We ran r2SCAN on Al2Ag2Se3S [Cm] (at 2 GPa) and found that its mean atomic volume is 20 Å^3/atom.
We ran r²SCAN+U on La2FeIrO6 [P21/c] and found that its mean atomic volume is 12 Å^3/atom.
When Ti2FeIr2AgAl2 [P-4m2] is calculated with r2SCAN, the mean atomic volume is 14 Å^3/atom.
When defect chalcopyrite HgGa2Se4 [I-4] is calculated with r²SCAN+rVV10, the mean atomic volume is 26 Å^3/atom.
We ran r2SCAN on orthorhombic YAu3 [Pmmn] and found that its mean atomic volume is 20 Å^3/atom.
We ran SevenNet-0 (machine-learned potential) on tetragonal Sc3VRu4 [P4/mmm] and found that its mean atomic volume is 16 Å^3/atom.
We ran r2SCAN on beta-USi2 [P6/mmm] (+3% biaxial strain in the (10-10) plane) and found that its mean atomic volume is 19 Å^3/atom. Measurements on unstrained USi2 (P6/mmm) find a volume of 20.08 Å³/atom (diffraction).
When rhombohedral SrCa2PuO6 [R3] is calculated with r2SCAN, the mean atomic volume is 15 Å^3/atom.
We ran HSE06 on rhombohedral ordered AlP0.4As0.4Sb0.2 [R3m] and found that its mean atomic volume is 23 Å^3/atom.
We ran r²SCAN+rVV10 on monoclinic Na2Sn3Br8 [C2/m] and found that its mean atomic volume is 33 Å^3/atom.
When Cu2Au3Ge [Cmmm] is calculated with BEEF-vdW, the mean atomic volume is 17 Å^3/atom.
When triclinic Cs12Ba6MnMo11O48 [P1] is calculated with r²SCAN+U, the mean atomic volume is 20 Å^3/atom.